According to lab measurements, TmAu (Pm-3m, Z = 1, diffraction) has a volume of the conventional unit cell of 43.6 Å³. In the laboratory, ErInPd2 (Fm-3m, 16 atoms per cell, powder X-ray diffraction) shows a volume of the conventional unit cell of 298.8 Å³. In the laboratory, H4RhC5IN2O2 (P21/c, 60 atoms per cell, 180 K, diffraction) shows a volume of the conventional unit cell of 905.1 Å³. According to lab measurements, CrSe (NiAs type, P63/mmc, Z = 2) has a volume of the conventional unit cell of 71.34 Å³. According to lab measurements, Fe2CuAl (F-43m, 16 atoms per cell, polycrystal, 295 K, X-ray diffraction) has a volume of the conventional unit cell of 198.2 Å³. In the laboratory, C10H7F2N3O (P-1, 46 atoms per cell, 294 K, diffraction) shows a volume of the conventional unit cell of 490.4 Å³. In the laboratory, K2Sr(SO4)2 (R-3m, hexagonal axes, Z = 3, powder X-ray diffraction) shows a volume of the conventional unit cell of 538.7 Å³. According to lab measurements, ThP (Fm-3m, 8 atoms per cell) has a volume of the conventional unit cell of 198.5 Å³. According to lab measurements, Sr2N (anti-CdCl2 type, R-3m, hexagonal axes, Z = 3, neutron powder diffraction) has a volume of the conventional unit cell of 266.6 Å³. According to lab measurements, RbEuS2 (R-3m, hexagonal axes, 12 atoms per cell, 293 K, diffraction) has a volume of the conventional unit cell of 337.5 Å³. According to lab measurements, C9H4Cl3IO (P-1, Z = 2, 296 K, diffraction) has a volume of the conventional unit cell of 567.4 Å³. In the laboratory, HoAgSb2 (P4/nmm, Z = 2, polycrystal, quoted from Sologub et al.) shows a volume of the conventional unit cell of 189.6 Å³. In the laboratory, Gd5Si3 (Mn5Si3 type, P63/mcm, 16 atoms per cell) shows a volume of the conventional unit cell of 400.8 Å³. In the laboratory, Rb2Ge4O9 (P-3c1, 90 atoms per cell, 295 K, diffraction) shows a volume of the conventional unit cell of 1252 Å³. In the laboratory, SiO2 (C2/c, 48 atoms per cell, diffraction) shows a volume of the conventional unit cell of 546.8 Å³. In the laboratory, H20PbC6I4N2O2 (P21/c, 70 atoms per cell, 173 K, diffraction) shows a volume of the conventional unit cell of 899.1 Å³. In the laboratory, Cs2CrF6 (cubic, Fm-3m, 36 atoms per cell) shows a volume of the conventional unit cell of 730 Å³. In the laboratory, Hg4OF6 (P63mc, Z = 2, diffraction) shows a volume of the conventional unit cell of 312.1 Å³. In the laboratory, VSe (NiAs type (B8), P63/mmc, Z = 2) shows a volume of the conventional unit cell of 66.86 Å³. In the laboratory, Cs2UCl6 (P-3m1, 9 atoms per cell, diffraction) shows a volume of the conventional unit cell of 293.5 Å³. In the laboratory, NdCrO3 (Pnma, 20 atoms per cell, diffraction) shows a volume of the conventional unit cell of 226.7 Å³. According to lab measurements, SmH18I3O9 (Pmmn, 62 atoms per cell, diffraction) has a volume of the conventional unit cell of 814.2 Å³. In the laboratory, MnO (Fm-3m, 8 atoms per cell, diffraction) shows a volume of the conventional unit cell of 87.88 Å³. According to lab measurements, TiO2 (rutile, P42/mnm, 6 atoms per cell) has a volume of the conventional unit cell of 62.05 Å³. According to lab measurements, BaTiO3 (cubic perovskite, Pm-3m, 5 atoms per cell, just above 120 C) has a volume of the conventional unit cell of 64.48 Å³. In the laboratory, CsBi3S5 (Pnma, 36 atoms per cell, diffraction) shows a volume of the conventional unit cell of 1037 Å³. According to lab measurements, C (diamond, Fd-3m, 8 atoms per cell) has a volume of the conventional unit cell of 45.35 Å³. According to lab measurements, HgS (α, cinnabar, P3121, Z = 3) has a volume of the conventional unit cell of 141.6 Å³. In the laboratory, YbNiO3 (P21/c, Z = 4, diffraction) shows a volume of the conventional unit cell of 207.1 Å³. According to lab measurements, ErSeF (Pnma, Z = 12, diffraction) has a volume of the conventional unit cell of 758.3 Å³. In the laboratory, SrCuTeF (P4/nmm, 8 atoms per cell, diffraction cell quoted from ICSD entry 183708) shows a volume of the conventional unit cell of 166 Å³. According to lab measurements, Se (P3121, 3 atoms per cell, diffraction) has a volume of the conventional unit cell of 81.78 Å³.